Computed values

[r2SCAN+rVV10] KTeI3 [No. 1]: hull distance = 73 meV/atom, cohesive energy = 2.26 eV per atom, D_calc = 4.20 g/cm3, formation energy with SOC = -0.689 eV per atom
[r2SCAN+rVV10] AuSO4 [No. 2]: hull distance = 61 meV/atom, cohesive energy = 3.93 eV per atom, D_calc = 5.74 g/cm3, formation energy with SOC = -0.882 eV per atom
[r2SCAN+rVV10] NaLiGaBr3 [No. 11]: hull distance = 107 meV/atom, cohesive energy = 3.00 eV per atom, D_calc = 3.41 g/cm3
[r2SCAN+rVV10] Cs2Ca2BiAs [No. 99]: hull distance = 14 meV/atom, cohesive energy = 2.92 eV per atom, D_calc = 4.33 g/cm3, formation energy with SOC = -0.979 eV per atom
[r2SCAN+U] VP4O12 [C2/c]: hull distance = 29 meV/atom, D_calc = 2.80 g/cm3
[r2SCAN+U+rVV10] Ag2Cu2Cl5 [No. 11]: hull distance = 49 meV/atom, D_calc = 4.62 g/cm3
[r2SCAN] PbTi(PO4)2 [No. 15]: hull distance = 0.0 meV/atom, cohesive energy = 5.63 eV per atom, D_calc = 4.61 g/cm3, formation energy with SOC = -2.519 eV per atom
[r2SCAN+rVV10] Rb3PaS8 [I-42m]: hull distance = 0.0 meV/atom, cohesive energy = 4.03 eV per atom, D_calc = 3.54 g/cm3, formation energy with SOC = -1.199 eV per atom
[r2SCAN] InBF4 [Pmn21]: hull distance = 16 meV/atom, cohesive energy = 4.73 eV per atom, D_calc = 3.30 g/cm3
[r2SCAN+rVV10] SrCa2PbBr8 [P2/m]: hull distance = 32 meV/atom, cohesive energy = 3.76 eV per atom, D_calc = 4.09 g/cm3, formation energy with SOC = -1.960 eV per atom
[r2SCAN] Y3ScS6 [Pnnm]: hull distance = 13 meV/atom, cohesive energy = 5.76 eV per atom, D_calc = 3.98 g/cm3
[r2SCAN+rVV10] C18H12F4I2N2 [No. 2]: hull distance = 343 meV/atom, cohesive energy = 4.99 eV per atom, D_calc = 2.22 g/cm3, formation energy with SOC = -0.176 eV per atom
[r2SCAN+rVV10] EuGeS3 [P-1]: hull distance = 6 meV/atom, cohesive energy = 4.39 eV per atom, D_calc = 4.34 g/cm3; vs measured: density = 4.25 g/cm³ (triclinic, calculated from X-ray cell)
[r2SCAN+U] CsFeBP3O11 [No. 62]: hull distance = 11 meV/atom, D_calc = 3.32 g/cm3; vs measured: CsFeBP3O11 (phase not stated): density = 3.434 g/cm³ (orthorhombic, calculated from X-ray cell)
[r2SCAN+U] Y2MgCoO6 [No. 14]: hull distance = 16 meV/atom, D_calc = 5.54 g/cm3
[r2SCAN+rVV10] UO2(SeO3) [P21/m]: hull distance = 0.0 meV/atom, cohesive energy = 5.51 eV per atom, D_calc = 6.36 g/cm3, formation energy with SOC = -2.241 eV per atom; vs measured: formation enthalpy = -1520 kJ/mol (298.15 K, National Bureau of Standards evaluation of thermochemical measurements)
[r2SCAN+rVV10] C10H8CdCl4N2 [No. 14]: hull distance = 296 meV/atom, cohesive energy = 4.69 eV per atom, D_calc = 2.20 g/cm3
[r2SCAN] rutile-type PdF2: hull distance = 0.0 meV/atom, cohesive energy = 3.36 eV per atom, D_calc = 5.69 g/cm3; vs measured: density = 5.76 g/cm³ (tetragonal, 298 K); PdF2 (phase not stated): cohesive energy = 3.46 eV per atom (heats of formation)
[r2SCAN] ordered K0.5Li0.5PuS2 [No. 63]: hull distance = 3 meV/atom, cohesive energy = 4.54 eV per atom, D_calc = 5.55 g/cm3, formation energy with SOC = -1.925 eV per atom
[r2SCAN+rVV10] RbTlSe2 [No. 140]: hull distance = 0.0 meV/atom, cohesive energy = 2.96 eV per atom, D_calc = 6.10 g/cm3, formation energy with SOC = -0.812 eV per atom
[r2SCAN+rVV10] C16H32CoN2O16P4 [No. 2]: hull distance = 70 meV/atom, cohesive energy = 4.64 eV per atom, D_calc = 1.72 g/cm3
[r2SCAN+rVV10] BaS3 [No. 113]: hull distance = 0.0 meV/atom, cohesive energy = 4.19 eV per atom, D_calc = 3.95 g/cm3; vs measured: density = 3.94 g/cm³
[r2SCAN+rVV10] C8H11Cl2CuN2 [No. 2]: hull distance = 203 meV/atom, cohesive energy = 4.51 eV per atom, D_calc = 1.88 g/cm3
[r2SCAN+U+rVV10] Na2CeTiCl8 [No. 10]: hull distance = 47 meV/atom, D_calc = 2.77 g/cm3